Values from experiment

composition & method & volume of the conventional unit cell \\
\hline
C9H11N2O2 (P-1, 48 atoms per cell, 120 K, diffraction) & experiment & 435.8 Å³, or 9.08 Å³ per atom \\
H5C6N4Cl (P21/c, Z = 4, 100 K, diffraction) & experiment & 689 Å³, or 10.77 Å³ per atom \\